DFT results

When CaAl2ON2 in Cmc21 is calculated with an estimate of Ce³⁺'s light (r²SCAN+U ΔSCF and a learned potential's force constants, scaled to measurement), the estimated energy of Ce³⁺'s 5d-4f emission is 2.40 eV. When Mg2CaLi4Si2N6 in C2/m is calculated with an estimate of Ce³⁺'s light (PBEsol ΔSCF and a learned potential's force constants, scaled to measurement), the estimated energy of Ce³⁺'s 5d-4f emission is 1.61 eV. When Al5Y8Sr8Ba8Si3O37N3 in P1 (site: Y1) is calculated with an estimate of Ce³⁺'s light (PBEsol ΔSCF and a learned potential's force constants, scaled to measurement), the estimated energy of Ce³⁺'s 5d-4f emission is 2.10 eV. We ran an estimate of Ce³⁺'s light (r²SCAN+U ΔSCF and a learned potential's force constants, scaled to measurement) on InBaI3 in Pnma and found that its estimated energy of Ce³⁺'s 5d-4f emission is 3.08 eV. When Y2Si2O7 in Pnma is calculated with an estimate of Ce³⁺'s light (r²SCAN+U ΔSCF and a learned potential's force constants, scaled to measurement), the estimated energy of Ce³⁺'s 5d-4f emission is 3.43 eV.